Simulation summary

* (01-12)-oriented Pd3Sr2Ge surface [R-3m], top layer a half layer of PdGe, then Sr: DFT-r2SCAN work function 2.97 eV
* (111)-oriented Au5Ag3 surface [Cmmm]: DFT-r2SCAN work function 4.69 eV
* nickel (Ni) [Fm-3m], (100) surface, top layer Ni, then Ni: DFT-r2SCAN work function 4.97 eV; vs observed: work function 5.22 eV ((100) face, photoelectric)
* Np2Se5 [P42/nmc], (100) surface, ending in Se over Np2Se3: DFT-r2SCAN work function 5.19 eV
* (102)-oriented MnMo5 surface [P4/mmm]: DFT-r2SCAN work function 4.35 eV
* (001)-oriented AlCr4B6 surface [Cmmm], top layer 4 Cr, then AlB6: DFT-r2SCAN work function 4.42 eV
* (201)-oriented Ti4C3 surface [Cmmm]: DFT-r2SCAN work function 3.97 eV
* (010)-oriented ThTe2S surface [Cmcm]: r2SCAN+rVV10 work function 4.20 eV
* (001)-oriented Sn3Fe2Mn surface [Cmmm]: DFT-r2SCAN work function 4.66 eV
* Zr3P [P42/n], (111) surface: DFT-PBEsol work function 3.67 eV
* (100)-oriented Al3ZnPt4 surface [I4/mmm], 8.0 Å film: DFT-r2SCAN work function 4.74 eV
* MgCu4P2 [P42/mnm], (001) surface, 9.3 Å film: DFT-HSE06 work function 5.06 eV
* (001)-oriented ZnMo2Ti6 surface [C2/m], top layer Zn, then Ti: DFT-r2SCAN work function 4.07 eV
* (0001)-oriented Ti2Se3 surface [R-3], top layer Ti, then 3 Se: DFT-r2SCAN work function 2.78 eV
* B11 ZrAg [P4/nmm], (100) surface, ending in half a plane of ZrAg over ZrAg: DFT-r2SCAN work function 3.34 eV
* (101)-oriented MoAs2S surface [P-1]: DFT-r2SCAN work function 4.75 eV
* (10-15)-oriented Re2WC2 surface [P6_3/mmc]: DFT-r2SCAN work function 4.69 eV
* Sr2Au4Ge3Si [P-4m2], (100) surface, ending in SrAu2GeSi over SrAu2Ge2: DFT-r2SCAN work function 4.05 eV
* Sr6Pd2Au [P-31m], (10-11) surface, ending in Sr over Sr and Pd: DFT-r2SCAN work function 2.54 eV
* (103)-oriented Ag3GeTe4 surface [I-42m]: r2SCAN+rVV10 work function 5.14 eV
* (10-10)-oriented Ni4CaB surface [P6/mmm], top layer NiB, then 4 Ni: DFT-r2SCAN work function 5.27 eV
* (321)-oriented BeMn2 surface [I4/mcm]: DFT-r2SCAN work function 4.13 eV
* RbHf5Te8 [C2/m], (20-1) surface: DFT-r2SCAN work function 2.89 eV
* (010)-oriented GaAgCa2N surface [P2_1/m], 5.4 Å film: DFT-r2SCAN work function 2.88 eV